We ran SevenNet-0 (machine-learned potential) on Ti$_2$YN$_3$ [I4/mmm] (under 3 GPa) and found that its lowest q = 0 optical phonon frequency ν$_{opt}$ (minus sign if imaginary) is 155.4 cm^-1. When ZnFeSr$_2$O$_6$ [Fm$\bar{3}$m] (under 6 GPa) is calculated with DFT-HSE06, the computed band gap is 0.00 eV. When Y4TeS2 [R-3m] is calculated with r2SCAN+rVV10, from the optical spectrum, the plasma frequency of the conduction electrons is 2.36 eV. When the (100) surface of Cr2TiTe4 [C2/m] (ending in Te over Ti and, on the other side, ending in Te over Cr) is calculated with r2SCAN+rVV10, the surface energy γ̄ (mean of top and bottom surfaces) is 0.82 J m⁻² and the mean direction-averaged surface stress (tensile positive) is 0.2 N/m. We ran DFT-r2SCAN on Au$_3$Ge [Pmmn] and found that its shortest Au–Ge distance is 2.61 angstrom. We ran EAM (force field) on Fe3Co4Pd [Pm] and found that its lowest q = 0 optical phonon frequency ν$_{opt}$ (minus sign if imaginary) is 77.24 cm^-1. We ran DFT-HSE06 on α-NiS and found that its computed band gap is 2.16 eV. As measured, NiS (P63/mmc) has a band gap of 0.15 eV (hexagonal NiAs-type, low-temperature phase, single crystal, optical reflectivity). We ran DFT-PBEsol on the (11$\bar{2}$0) surface of HfBaAs$_2$ [R$\bar{3}$m] (6.0 Å thick film) and found that its surface formation energy is 0.97 J m⁻². When TlFeC$_2$O$_6$ [R$\bar{3}$] is calculated with r2SCAN+U shifted to the HSE06 gap, the static index of refraction (electronic only) is 1.91, the high-frequency relative permittivity is 3.64, the 589 nm refractive index is 1.98, the birefringence Δn at long wavelengths is 0.201, the optical anisotropy Δn (589 nm) is 0.226 and the Abbe value is 14. When a carbon-for-phosphorus substitution in In$_2$CaP$_2$ [P6$_3$/mmc] (in the growth environment that most promotes this defect) is calculated with r2SCAN with HSE06 band edges, the formation energy (E$_F$ = E$_g$/2) is 1.59 eV. When RhCoY$_2$O$_6$ [P2$_1$/c] is calculated with r2SCAN+U (remark: without LO-TO splitting), the top zone-centre optical mode is 647 cm^-1. We ran DFT-r2SCAN on Sn$_2$Al$_2$Ba$_3$ [Immm] and found that its optical dielectric constant (real part, 633 nm) is 7.4 and its imaginary dielectric function ε$_2$(633 nm) is 14.